First-principles data

Task: estimate the r2SCAN+rVV10 result for NaZnAs (Pnma).
Answer: magnetic moment per atom 0.00 μB per atom

Q: What does DFT (LDA) give for ScAlN2 (P-4m2) ((100) plane strained biaxially by +1.5%, remaining dimensions unchanged)?
A: The electron effective mass m* is 0.64 m₀.

Task: estimate the DFT (r2SCAN) result for ZnGa2O4 (I-42d).
Answer: mean atomic volume 11.9 Å3/atom

Q: What does DFT (r2SCAN) give for SrPt3P (P4/nmm)?
A: The magnetic moment per atom is 0.00 μB per atom.

Task: estimate the DFT (r2SCAN) result for KNi2As (P63/mmc).
Answer: crystallographic density D_x 4.71 g/cm^3, ΔE vs. competing phases 110 meV per atom, cohesive energy E_c 3.48 eV/atom and density of states at the Fermi level 0.69 per eV per atom

Task: estimate the PET-OMAD-S (machine-learned potential) result for K2Si2O5 (I41/a) (biaxially strained by +2% in the (110) plane).
Answer: strain energy per atom 2.800 meV per atom and direction-averaged in-plane stress σ_ip (positive for tension) 1.356 GPa

Q: What does r2SCAN+rVV10 give for Sb2S3 (P21/m)?
A: The formation enthalpy is -0.27 eV/atom.
When Sb2S3 (Pnma) is measured, the formation enthalpy is -141.8 kJ/mol, or -0.2939 eV/atom (298 K).

Q: What does DFT (LDA) give for a (10-10)-oriented 4H-ZnSe surface (P63mc) (slab thickness = 10.3 Å)?
A: The calculated bandgap energy is 1.35 eV.
As measured, bulk ZnSe (zincblende, F-43m) has a band gap of 2.67 eV.

Q: What does DFT (r2SCAN) give for NbRh (P4/mmm)?
A: The crystallographic density D_x is 10.40 g/cm^3, the ΔE vs. competing phases is 0 meV per atom, the cohesive energy E_c is 6.39 eV/atom and the density of states at the Fermi level is 0.79 per eV per atom.

Q: What does optB86b-vdW give for InSnSeBr (P4/nmm)?
A: The mean atomic volume is 30.9 Å3/atom.

Task: estimate the PET-OMAD-S (machine-learned potential) result for CsCl-type LuIr.
Answer: mean atomic volume 18.3 Å3/atom
As measured, LuIr (Pm-3m) has a volume of 18.46 Å³/atom (diffraction).

Q: What does r2SCAN+rVV10 give for LuYAg2Se4 (R-3m)?
A: The crystallographic density D_x is 7.08 g/cm^3, the ΔE vs. competing phases is 34 meV per atom and the cohesive energy E_c is 4.62 eV/atom.